crystal; space group; case; theory; remark; result; measured
Zr₂As; Pnma, #62; -; r2SCAN; -; "second-order elastic constant C44 84.3 GPa; second-order elastic constant C55 42.0 GPa; second-order elastic constant C66 96.3 GPa"; -
VBiSr₂O₆; Cmc2₁, #36; -; r2SCAN; -; "root-mean-square displacement of Sr along one axis at 298 K 0.101 Å; root-mean-square displacement of Bi along one axis at 298 K 0.088 Å; root-mean-square displacement of V along one axis at 298 K 0.088 Å; root-mean-square displacement of O along one axis at 298 K 0.115 Å"; -
Ga₂Ir₄MgSc; P4/mmm, #123; -; r2SCAN; -; "scandium 3d occupation number per atom 1.9; Sc 3d-band center vs. EF (occupied states) -3.01 eV; iridium 5d occupation number per atom 8.2; Ir 5d-band center vs. EF (occupied states) -2.76 eV; gallium 4s occupation number per atom 1.2; Ga 4s-band center vs. EF (occupied states) -7.70 eV"; -
SnS₂/MoO₃ bilayer; -; -; r2SCAN+rVV10 with HSE06 band edges; this method failed a lab check: barrier for holes; valence band offset ΔEv (positive if lower in SnS₂) -2.053 eV; -
ZnMg₂SeS₂; Cmc2₁, #36; Ni substituting for Mg, in the growth that favours it most; r2SCAN with HSE06 band edges; -; formation energy (EF = Eg/2) 0.57 eV; -
MgFe₂O₉P₂; Pnma, #62; -; r2SCAN+U; -; volume per atom 11.4 Å3/atom; -
Ta₃O₆N; Cm, #8; -; r2SCAN; -; "closest Ta–O contact distance 1.83 Å; closest Ta–N contact distance 1.93 Å"; -
romarchite (tin(II) oxide); -; dilute Sr substituting for Sn; r2SCAN+rVV10; -; "enthalpy of solution at saturation 0.90 eV; volume change ΔV 5.1 Å³ per solute atom"; -
GaSc₂Y₃N₆; P4/mmm, #123; -; r2SCAN+SOC; -; volume per atom 12.9 Å3/atom; -
V₃NbO₈; Cm, #8; at 600 K; r2SCAN+U; -; "lattice thermal conductivity κL of an individual 100 nm crystallite along the a axis 2.4 W m-1 K-1; κL along b in a single 100 nm grain 3.6 W m-1 K-1; κL along c in a single 100 nm grain 2.3 W m-1 K-1"; -
C₂₂H₂₆CdN₈O₆; P1̄, #2; -; r2SCAN+rVV10; -; hole effective mass at 2° from the b axis 4.0 m_e; -
K8Mg8RhBi7; P4mm; -; r2SCAN+rVV10; -; net magnetic moment μ 0.00 μB/atom; -
Pbam Ti₉Se₂(010)/Pnnm PtO₂(100) stack; -; -; r2SCAN+rVV10; -; "minimum distance across the interface d_min 1.78 Å; interface dipole Δ -2.95 eV"; -
Sn₆Fe₆Y; Immm, #71; -; r2SCAN; -; net magnetic moment μ 0.00 μB/atom; -
Nb₂ScO₆; P1̄, #2; -; r2SCAN; -; formation energy per atom -3.17 eV atom⁻¹; -
rhombohedral boron nitride; -; -; HSE06; -; "calculated widest gap in the density of states around EF 5.404 eV; calculated HOMO-LUMO energy gap ΔEHL 5.404 eV"; optical gap = 5.95 eV (3-layer polytype, 8 K, micro-photoluminescence)
Ag(111) on top of WC-terminated W₂C(110); -; -; r2SCAN+rVV10; -; "work of interfacial separation per unit area 2.37 J/m²; adhesion work (no more than twice the surface energy of the metal) 2.37 J/m²; equilibrium wetting angle θeq 24 deg; interfacial separation 1.86 Å"; -
wurtzite zinc monoselenide; P6₃mc, #186; +1% uniaxial strain along [11-20]; HSE06; -; calculated E_gap 2.43 eV; unstrained ZnSe (wurtzite, P63mc): band gap = 2.8 eV (300 K, direct)
Na₂RbSbO₄; I4̄2m, #121; +3% biaxial strain in the (001) plane; r2SCAN; -; "energy relative to the unstrained structure 8.365 meV/atom; average in-plane stress (tensile positive) 2.582 GPa"; -
C₃₂H₂₀Co₂N₂O₈; C2/m, #12; -; r2SCAN+rVV10; -; "closest H–C contact distance 1.08 Å; closest C–O contact distance 1.26 Å; closest N–C contact distance 1.34 Å; NN C–C separation 1.38 Å; closest Co–O contact distance 1.88 Å"; -
defect chalcopyrite HgGa2Se4; I-4; -; optB88-vdW; -; volume per atom 26.5 Å3/atom; -
melt-quenched amorphous Se-As-Ge-Si (27 at.% As, 21 at.% Ge and 18 at.% Si, balance Se); -; -; r2SCAN; a learned potential made the glass; static dielectric constant 14.721; -
Ga₂CdCl₈; C2/m, #12; -; r2SCAN+rVV10; -; band center ε_3p − E_VBM of occupied Cl states -1.44 eV; -
V₂TiC; Cmcm, #63; -; r2SCAN; -; "shear modulus 123 GPa; E 313 GPa; ν 0.27; ρ 5.87 g/cm3; modulus of hydrostatic compression 225 GPa; A^U 0.29"; -
Y₂NiGeO₆; R3̄, #148; -; HSE06; -; lowest zone-center optical phonon frequency (negative if imaginary) 76.81 cm-1; -
CrW₃Nb₄; P4/mmm, #123; -; r2SCAN; -; net magnetic moment μ 0.00 μB/atom; -
ZnNi4O5; Immm; -; r2SCAN+U; -; "electric field gradient Vzz at Zn -0.93 ×10²¹ V/m²; ηQ(Zn) 0.46; magnitude of CQ(Zn) 2.74 MHz; highest nuclear quadrupole resonance frequency of zinc 0.791 MHz"; -
Ni₂Ba₂As₂N; C2/m, #12; -; r2SCAN; -; bulk modulus B 62 GPa; -
CuIr₂Ta; I4/mmm, #139; -1.6% biaxial strain in the (001) plane; HSE06; -; "density of states within about 0.2 eV of the Fermi energy 0.344 states/eV per atom; ⟨vF⟩ 7.476 10⁵ m/s; energy relative to the unstrained structure 5.809 meV/atom; average in-plane stress (tensile positive) -4.222 GPa"; -
TmLaS₃; Pnma, #62; -; r2SCAN shifted to the HSE06 gap; -; "real part of the refractive index for E ∥ a at 589 nm 2.75; n (E ∥ b, λ = 589 nm) 2.74; RI at 589 nm (along c) 2.70"; -
La3Cu3Bi4; I-43d; -; r2SCAN+rVV10; -; "avg. Bader charge (La) 1.48 e; avg. Bader charge (Cu) -0.41 e; avg. Bader charge (Bi) -0.80 e"; -
In2Al3As5; I-4m2; at 1 GPa; r2SCAN; without LO-TO splitting; highest Γ-point phonon frequency 380 cm-1; -